Computed values

HSE06 predicts that GaAl₂BN₄ (space group I-42m) (under an applied pressure of 9 GPa) has a calculated band gap of 4.39 eV. HSE06 gives CsBaCrF6 (space group Imma) a calculated band gap of 4.69 eV. HSE06 predicts that C20H36N6NiS2 (space group P-1) has a calculated band gap of 3.73 eV. vdW-DF-cx gives LuTaS₄ (space group P2/m) (remark: doubtful: the gap is so narrow that the bands may be crossed or inverted) a calculated band gap of 0.13 eV. As measured, unstrained Bi4O7 (P-1) has a band gap of 1.89 eV (optical gap quoted from earlier work). evGW0@r²SCAN gives Bi₄O₇ (space group P-1) (ε_biax = +2% in the (001) plane) a calculated band gap of 2.45 eV. r²SCAN+rVV10 predicts that Ag₂CuIn (space group I4/mmm) has a calculated band gap of 0.00 eV. HSEsol predicts that MgCdSSe(1 0 0) surface (space group Pmn2₁) (8.3 Å slab) has a calculated band gap of 3.12 eV. r²SCAN gives CdHg2SSe2 (space group Imm2) a calculated band gap of 0.00 eV. HSE06 gives CuSbSe (space group Pmn2₁) a calculated band gap of 0.00 eV. HSE06 predicts that KLaCdBr₆ (space group P-31c) has a calculated band gap of 4.76 eV. HSE06 gives Ba₂OIF (space group Cmme) a calculated band gap of 4.73 eV. HSE06 gives FrK2Au3Bi2 (space group R-3m) a calculated band gap of 1.16 eV. r²SCAN predicts that Al2GeSe (space group I-42d) has a calculated band gap of 1.53 eV. When Al2O3 (R-3c) is measured, the band gap is 9.0 eV (sapphire, 300 K). r²SCANh gives α-Al₂O₃ (space group R-3c) a calculated band gap of 8.17 eV. AM05 predicts that Ni2CoTaO6 (space group R3) has a calculated band gap of 0.00 eV. HSE06 predicts that Ga₄N₃As (space group P3m1) (ε_biax = -1.5% in the (10-10) plane) has a calculated band gap of 0.00 eV.